crystal; space group; case; method; result; experimental value
ZnxCd1−xSe (x = 0.5)/CdxMg1−xS (x = 0.1875) on a (001) Zn0.625Cd0.375Se substrate; -; -; HSE06 + SOC; "band offset CBM(second layer) − CBM(first layer) 0.784 eV; band offset VBM(first layer) − VBM(second layer) 1.24 eV; calculated energy gap of the first layer 1.74 eV; calculated energy gap of the second layer 3.76 eV"; -
anti-ThCr2Si2-type Gd2BiO2; -; -2% isotropic strain within the (001) plane; SCAN+rVV10; "electronic DOS in a window of about ±0.2 eV centered on the Fermi energy 0.115 states/eV per atom; spin polarisation near the Fermi level -3.05 %; maximum site-projected spin moment 6.838 μ_B"; -
tetragonal Ti2PdAu; P4/mmm, #123; -; r2SCAN meta-GGA; maximum spin moment within an atomic sphere 0.77 μ_B; -
rhombohedral Ga2ZrI6; R-3, #148; -; r²SCAN+rVV10; "dNN(Zr–I) 2.87 angstrom; dNN(Ga–I) 3.15 angstrom"; -
SnPtO4; Cmmm; -0.75% biaxial strain in the (100) plane; HSE06 hybrid DFT; "calculated Eg (direct) 1.525 eV; strain energy 2.523 meV atom⁻¹; mean biaxial stress (tension positive) -4.841 GPa"; -
AcN; P63mc; -; r2SCAN meta-GGA; K0 80 GPa; -
rhombohedral Zn4TeSe3; R3m, #160; n-type conduction; HSE06 + SOC; "S (600 K, doping 1e+18 cm⁻³) -331 μV/K; S (600 K, doping 1e+19 cm⁻³) -152 μV/K; S (600 K, doping 1e+20 cm⁻³) -46 μV/K"; -
I41md NbAs(001) covered by Im-3m Cs(110), fit 3; -; -; r²SCAN+rVV10; minimum distance across the interface d_min 3.42 angstrom; -
tetragonal MgMo2Si2; P4/mbm, #127; (001) facet, top layer 2 Mo, then MgSi2; r2SCAN meta-GGA; work function 3.78 eV; -
tetragonal MnPd4Au3; I4/mmm, #139; -; r2SCAN meta-GGA; E_f -0.26 eV atom⁻¹; -
cubic LiZn13; Fm-3c, #226; -; r2SCAN meta-GGA; average volume per atom 15.5 Å³ per atom; -
tetragonal MgAl2Te4; I-42m, #121; -; r²SCAN+rVV10; average volume per atom 31.9 Å³ per atom; -
tetragonal GaP; I4mm, #107; -; DFT (PBEsol); average volume per atom 17.7 Å³ per atom; GaP (F-43m): volume 20.24 Å³/atom (diffraction)
orthorhombic Al2Te2Se; Imm2, #44; -; r²SCAN+rVV10 and r²SCAN; "ν of the strongest IR band 267 cm-1; highest infrared intensity among the vibrational modes 542 km/mol; ΣI_IR 1638 km/mol; highest polar longitudinal optical phonon frequency 413 cm-1"; -
monoclinic ScUBr6; C2/m, #12; -; r²SCAN+rVV10; "E above hull 82 meV atom⁻¹; crystal binding energy relative to isolated atoms 4.17 eV atom⁻¹; mass per unit volume 4.86 g/cm³; heat of formation with spin-orbit effects included -1.759 eV atom⁻¹"; -
orthorhombic Ba2P; Pnnm, #58; -; r²SCAN+rVV10; "principal component of the electric field gradient at the barium site -17.1 ×10²¹ V/m²; ηQ(Ba) 0.90; magnitude of the Ba quadrupole coupling constant 97.8 MHz; highest NQR transition frequency for Ba 55.1 MHz; principal component of the electric field gradient at the phosphorus site -1.46 ×10²¹ V/m²; ηQ(P) 0.46"; -